Calculations on BiCoLa$_{3}$ [R-3m, No. 166] with PBEsol+DMFT yield an electronic heat capacity coefficient γ of 11.025 mJ/(mol K²).
With PBEsol+DMFT, we obtain for Pt$_{3}$FeB$_{2}$ [Fmm2, No. 42] (using the FeNi$_{3}$B$_{2}$ cell parameters) an electronic heat capacity coefficient γ of 11.460 mJ/(mol K²).
With PBEsol+DMFT, we obtain for CuWSe4 [P2/c] an electronic heat capacity coefficient γ of 7.638 mJ/(mol K²).
Calculations on Cu$_{3}$CrTe$_{3}$Se [R3m, No. 160] with PBEsol+DMFT yield an electronic heat capacity coefficient γ of 68.360 mJ/(mol K²).
Calculations on the (100) surface of CaCo2BP [I4mm] (3.6 Å film) with PBEsol+DMFT yield an electronic heat capacity coefficient γ of 22.125 mJ/(mol K²).
With PBEsol+DMFT, we obtain for Ni$_{5}$Ru$_{3}$ [Cmmm, No. 65] (using the Fe$_{3}$Ni$_{5}$ cell parameters) an electronic heat capacity coefficient γ of 38.120 mJ/(mol K²).
With PBEsol+DMFT, we obtain for Hf$_{2}$VSe$_{2}$S$_{4}$ [C2/m, No. 12] an electronic heat capacity coefficient γ of 43.434 mJ/(mol K²).
With PBEsol+DMFT, we obtain for PdNO$_{2}$Br$_{6}$ [Cmmm, No. 65] (pressurized to 1.5 GPa) an electronic heat capacity coefficient γ of 23.66 mJ/(mol K²).
Calculations on RhNiSi4 [R-3m] with PBEsol+DMFT yield an electronic heat capacity coefficient γ of 2.454 mJ/(mol K²).
Calculations on NiP [Cmcm, No. 63] with PBEsol+DMFT yield an electronic heat capacity coefficient γ of 1.948 mJ/(mol K²).
Calculations on In2TeMoO8 [Cmmm] with PBEsol+DMFT yield an electronic heat capacity coefficient γ of 12.97 mJ/(mol K²).
With PBEsol+DMFT, we obtain for Ir$_{6}$CoFe$_{2}$ [P-31m, No. 162] an electronic heat capacity coefficient γ of 54.117 mJ/(mol K²).
Calculations on RhIrBaO$_{6}$ [P312, No. 149] (pressurized to 2 GPa) with PBEsol+DMFT yield an electronic heat capacity coefficient γ of 8.505 mJ/(mol K²).
With PBEsol+DMFT, we obtain for Fe$_{6}$Mn [C2/m, No. 12] (remark: not the ground state) an electronic heat capacity coefficient γ of 52.948 mJ/(mol K²).
Calculations on V2SSe3 [Pmm2] (on the lattice of Mo2SSe3) with PBEsol+DMFT yield an electronic heat capacity coefficient γ of 29.844 mJ/(mol K²).
With PBEsol+DMFT, we obtain for AuNbTa [P4/nmm, No. 129] an electronic heat capacity coefficient γ of 5.313 mJ/(mol K²).
With PBEsol+DMFT, we obtain for PdCoSi(100) [P4/nmm, No. 129] (t$_{film}$ = 7.0 Å) an electronic heat capacity coefficient γ of 8.688 mJ/(mol K²).
With PBEsol+DMFT, we obtain for Ni$_{3}$Sc$_{2}$Si [P6$_{3}$/mmc, No. 194] an electronic heat capacity coefficient γ of 8.670 mJ/(mol K²).
Calculations on NiIr$_{2}$O$_{6}$(100) [P4$_{2}$/mnm, No. 136] (t$_{film}$ = 8.9 Å) with PBEsol+DMFT yield an electronic heat capacity coefficient γ of 38.592 mJ/(mol K²).
Calculations on Ni$_{6}$Se [R-3m, No. 166] with PBEsol+DMFT yield an electronic heat capacity coefficient γ of 37.415 mJ/(mol K²).
Calculations on MoLiPO [Pmma, No. 51] (+1.2% biaxial strain parallel to (100)) with PBEsol+DMFT yield an electronic heat capacity coefficient γ of 11.832 mJ/(mol K²).
With PBEsol+DMFT, we obtain for a (010) film of IrCo (about 8 Å thick ({0001} on the underlying hexagonal axes), with Ni for the outermost Co) an electronic heat capacity coefficient γ of 12.204 mJ/(mol K²).
Calculations on W2VSi2C5 [P3m1] with PBEsol+DMFT yield an electronic heat capacity coefficient γ of 7.91 mJ/(mol K²).
Calculations on Cu3Au-type InNi$_{3}$ (uniaxially strained by -2.4% along [001]) with PBEsol+DMFT yield an electronic heat capacity coefficient γ of 26.008 mJ/(mol K²). Experimentally, InNi3 (P63/mmc) has a Sommerfeld coefficient of 51.6 mJ/(mol K²) (with the phonons' share taken from Ni₃Sn, at a low temperature, from the heat capacity, on a sintered polycrystal).
Calculations on TaCoNi2Al4 [P4/mmm] with PBEsol+DMFT yield an electronic heat capacity coefficient γ of 19.360 mJ/(mol K²).
With PBEsol+DMFT, we obtain for V3Cr3Ge2 [R32] an electronic heat capacity coefficient γ of 12.240 mJ/(mol K²).
Calculations on AlRhCo$_{2}$ [P4/mmm, No. 123] with PBEsol+DMFT yield an electronic heat capacity coefficient γ of 47.12 mJ/(mol K²).
Calculations on SnTaMoS6 [P3m1] (at 3 GPa) with PBEsol+DMFT yield an electronic heat capacity coefficient γ of 7.272 mJ/(mol K²).
Calculations on A15 SnNb$_{3}$ with PBEsol+DMFT yield an electronic heat capacity coefficient γ of 22.216 mJ/(mol K²). Experiment gives it a Sommerfeld coefficient of 54 mJ/(mol K²) (0 K, sintered powder, in 52 kG field).
Calculations on Ti$_{2}$SiF$_{2}$ [P-3m1, No. 164] with PBEsol+DMFT yield an electronic heat capacity coefficient γ of 12.160 mJ/(mol K²).
Calculations on Ni$_{2}$TaSi$_{2}$ [I4/mmm, No. 139] with PBEsol+DMFT yield an electronic heat capacity coefficient γ of 4.840 mJ/(mol K²).
Calculations on Nb2GaP [R-3m] (on the lattice of Zr2GaP) with PBEsol+DMFT yield an electronic heat capacity coefficient γ of 8.924 mJ/(mol K²).